Computed values

With PBE0, we obtain for indium(II) telluride (R3̄m, rhombohedral) (biaxially strained by -2.4% in the (0001) plane) a calculated energy gap of 1.71 eV. In the lab, unstrained InTe (tetragonal TlSe-type, I4/mcm) shows a band gap of 0.4 eV (77 K, scanning tunnelling spectroscopy). Calculations on La₃IrS₂ (Immm, orthorhombic) with r2SCAN+rVV10 yield a density of states at the Fermi energy including spin-orbit interaction of 0.62 per eV per atom and a cohesive energy E_c including the spin-orbit interaction of 6.09 eV atom⁻¹. Calculations on B substituting for Si (next to 4 Sn) in Sn5GeSi4 (Cm) (1 in 12) with DFT (r2SCAN) yield an a-axis lattice constant of 7.311 Å, a lattice parameter b of 21.09 Å, a length of lattice vector c of 4.220 Å, an average nearest-neighbor distance at the 4-coordinate dopant site of 2.319 Å and a per-atom volume change ΔV/V_0 of -2.656 %. Calculations on TmCuB₅O₁₀ (Ibam, orthorhombic) with r2SCAN shifted to the HSE06 gap (remark: 4f levels left out) yield a threshold energy for direct absorption of 1 per micrometer of 5.60 eV, a calculated E_onset − E_g of 1.20 eV, a threshold energy for direct absorption of 10 per micrometer of 5.93 eV, a direct absorption coefficient at 589 nm of 0.00 per μm and an ideal solar cell efficiency for a 0.5 μm thick absorber with direct absorption only of 0.0 %.